Calculated properties

triclinic SbO(SO$_{4}$) in P$\bar{1}$, triclinic by r2SCAN meta-GGA → electron Frohlich coupling 3.37, electron polaron binding 170 meV, hole Frohlich coupling 4.57, hole polaron binding 233 meV, mean longitudinal polar phonon 48 meV
cubic SrFeO$_{3}$ (110) surface by r2SCAN meta-GGA → surface energy 1.0 J/m2
LaNb7O12 in P21/c, holes by r2SCAN + SOC (remark: The undoped crystal's own electrons and holes change the coefficient by 10 μV/K or more up to 10¹⁹ per cm³ at 600 K and up to 10²⁰ at 900 K, and the second set's often at heavier doping and lower temperature too. Those values hang on the gap, and on giving electrons and holes the same relaxation time. r2SCAN usually makes a gap too narrow. In the DFT code and without spin-orbit coupling, HSE06 gives these bands a gap of 1.21 eV) → highest power factor over relaxation time (300 K) 4.5 ×10¹⁰ W/(m K² s), highest power factor over relaxation time (600 K) 5.8 ×10¹⁰ W/(m K² s), highest power factor over relaxation time (900 K) 5.8 ×10¹⁰ W/(m K² s)
CdBr2 in R-3m by r2SCAN+rVV10 and r2SCAN → electron Frohlich coupling 1.65, electron polaron binding 34 meV, electron polaron mass 0.38 m_e, mean longitudinal polar phonon 20 meV
cubic GaSi$_{23}$ in Pm$\bar{3}$n, cubic by r2SCAN meta-GGA → field gradient Vzz (Ga) 0.00 ×10²¹ V/m²
hexagonal ZnO (0001)A deposited on hexagonal WSe$_{2}$ (0001) by r2SCAN+rVV10 → work of separation 0.54 J/m², shortest distance across 2.76 Å, interface dipole 0.55 eV
RbVN2 in Fd-3m by DFT (PBEsol) → shear modulus (Hill average) 37.05 GPa, Young's modulus (Hill average) 100.0 GPa, elastic constant C11 141.2 GPa, elastic constant C12 96.18 GPa, elastic constant C44 51.71 GPa, Poisson's ratio (Hill average) 0.350
orthorhombic Fe$_{3}$(PO$_{4}$)$_{2}$(OH)$_{3}$ in Pbcn, orthorhombic by HSE06 hybrid DFT → calculated least direct gap 3.51 eV
rhombohedral Na$_{2}$YPuO$_{6}$ in R3, rhombohedral by r2SCAN shifted to the HSE06 gap → onset of direct absorption at 1 per μm 3.34 eV, calculated onset above band gap 0.06 eV, onset of direct absorption at 10 per μm 3.41 eV, direct absorption at 589 nm 0.00 per μm, efficiency of an ideal solar cell 0.5 μm thick by direct absorption 2.0 %
Ti2N2F in I4/mmm by r2SCAN meta-GGA → reflectance (450 nm) 19 %, reflectance (550 nm) 17 %, reflectance (633 nm) 19 %, reflectance (650 nm) 20 %
triclinic C$_{22}$H$_{24}$O$_{16}$Sm$_{2}$ in P$\bar{1}$, triclinic by r2SCAN+rVV10 → elastic constant (C45) -0.8 GPa, elastic constant (C46) 1.8 GPa, elastic constant (C56) -0.7 GPa
hexagonal AgNi$_{2}$Cu$_{3}$ in P6/mmm, hexagonal by PET-OMat-S (machine-learned potential) → elastic constant C44 48.28 GPa, Poisson's ratio (Hill average) 0.311, longitudinal speed of sound in a polycrystal 4.933 km/s, transverse speed of sound in a polycrystal 2.586 km/s, elastic Debye temperature 363.7 K
orthorhombic MgIr$_{2}$Ga$_{3}$ in Cmmm, orthorhombic by r2SCAN meta-GGA → field gradient Vzz (Mg) 4.36 ×10²¹ V/m², field gradient's asymmetry (Mg) 0.36, quadrupole coupling size (Mg) 21.0 MHz, highest NQR line (Mg) 6.14 MHz
monoclinic TiSn$_{2}$Se$_{6}$ in C2/m, monoclinic, -1% equibiaxial strain in (001) by HSE06 hybrid DFT (remark: doubtful) → calculated smallest direct gap 0.899 eV
O6PbPuRb2 in R-3m by r2SCAN meta-GGA → nearest neighbours (Pu–O) 1.96 Å, nearest neighbours (Pb–O) 2.21 Å, nearest neighbours (Rb–O) 3.00 Å
Ca3Sn2Se2S3 in I4/mmm, (112) surface by r2SCAN+rVV10 → surface energy 0.5 J/m2
tetragonal HfTaCo$_{2}$Ir$_{2}$Zn$_{2}$ in P$\bar{4}$m2, tetragonal by r2SCAN meta-GGA → field gradient Vzz (Ta) 0.22 ×10²¹ V/m², quadrupole coupling size (Ta) 17.2 MHz, highest NQR line (Ta) 3.62 MHz, field gradient Vzz (Co) -0.67 ×10²¹ V/m²
zinc blende BeS in F$\bar{4}$3m, cubic, Cl substituting for S ($\mathrm{Cl_{S}}$) by HSE06 hybrid DFT → transition level above valence band (+1/0) 3.99 eV, transition level below conduction band (+1/0) 0.10 eV, transition level above valence band (0/-1) 4.04 eV, transition level below conduction band (0/-1) 0.05 eV
C6H12N2S4 in P-1 by PBEsol+D3(BJ) (remark: without LO-TO splitting) → top optical phonon 3063 cm-1
tetragonal LaNiMn$_{2}$N$_{3}$ in I4/mmm, tetragonal by r2SCAN meta-GGA → calculated band gap 0.0 eV
CaScNpO6 in P-31c by r2SCAN meta-GGA → energy of formation -3.2 eV/atom
monoclinic Sr$_{6}$PdP$_{2}$N in P2$_{1}$/c, monoclinic by r2SCAN+rVV10 shifted to the HSE06 gap → calculated onset above band gap 0.12 eV, onset of direct absorption at 10 per μm 0.85 eV, direct absorption at 589 nm 22 per μm, efficiency of an ideal solar cell 0.5 μm thick by direct absorption 8.3 %
PbMnCl6 in R-3m by r2SCAN+U+rVV10 → energy of formation -1.1 eV/atom
B2 MnPd in Pm$\bar{3}$m, cubic, +2% equibiaxial strain in (110) by r2SCAN meta-GGA (remark: not the ground state) → volume 15 Å³/atom; vs experiment: unstrained MnPd (Pm-3m): volume 15.63 Å³/atom (diffraction)